Computed values

With HSE06, we obtain for ordered MgS0.5Te0.5 (space group R3m, no. 160) a mean atomic volume of 27.7 Å³/atom.
Calculations on Ti2Ta5 (space group R-3m) (+2% uniaxial strain along [11-20]) with EAM (force field) yield an E_strain of 3.616 meV atom⁻¹ and a uniaxial normal stress (compression negative) of 3.272 GPa.
With r²SCAN, we obtain for AlPt6Pd2 (space group P4_2/mnm, no. 136) a mean Bader basin volume V_Bader of Pd of 14.4 Å^3, a mean Bader basin volume V_Bader of Pt of 16.7 Å^3 and a mean Bader basin volume V_Bader of Al of 5.1 Å^3.
With r2SCAN+rVV10, we obtain for tetragonal Sn (101)/cubic LaNi2 (110) an interfacial work of separation of 2.39 J m-2, a smallest cross-interface atomic separation of 2.52 Å and a contact potential across the interface of 1.71 eV.
Calculations on In2ScLa2 (space group C2/m, no. 12) with r²SCAN yield a number of 5d electrons per lanthanum atom in filled states of 2.0, an occupied La 5d band center relative to the Fermi level of -1.12 eV, a number of 4f electrons per lanthanum atom in filled states of 0.1, an occupied La 4f band center relative to the Fermi level of -0.69 eV, a number of 3d electrons per scandium atom in filled states of 1.6 and an occupied Sc 3d band center relative to the Fermi level of -0.90 eV.
With HSE06, we obtain for TaSnBaTlO6 (space group F-43m, no. 216) an enthalpy of formation of -2.25 eV atom⁻¹.
Calculations on CdIn4Sb4Se (space group R3m) (at 300 K) with r2SCAN+rVV10 yield a phonon frequency below which 50% of the heat is carried of 27 cm-1 and a phonon frequency below which 90% of the heat is carried of 61 cm-1.
With PBEsol, we obtain for orthorhombic cesium lead bromide (under uniaxial strain of -2.4% in the [100] direction) a mean atomic volume of 36.4 Å³/atom. Experiment gives unstrained CsPbBr3 (Pnma) a volume of 39.66 Å³/atom (293 K, diffraction).
Calculations on Rh2Mg3Ca2 (space group C2/m, no. 12) with r²SCAN yield an avg. Bader charge (Ca) of 1.29 e, an avg. Bader charge (Mg) of 1.19 e and an avg. Bader charge (Rh) of -3.08 e.
With r²SCAN, we obtain for Mg2ZnP2 (space group P3m1) an electron–LO-phonon coupling constant α_e of 0.664, an electron polaron binding energy of 25 meV, an electron polaron mass of 0.30 m0, a hole Fröhlich parameter α_h of 0.961, a hole polaron binding energy of 37 meV and a h⁺ polaron eff. mass of 0.56 m0.
With r²SCAN, we obtain for LaTa3O9 (space group P21/m) a density of 8.01 g/cm³ and an E_coh per atom of 7.42 eV atom⁻¹.
Calculations on an As-for-Si substitution paired with a Hf-for-Si substitution in alpha-quartz silica with PBE0 (remark: As_Si–Hf_Si(-1) has rearranged away from the named sites; the host may rearrange around As_Si–Hf_Si(-1)) yield a (+/-) charge transition level above the VBM of 4.30 eV.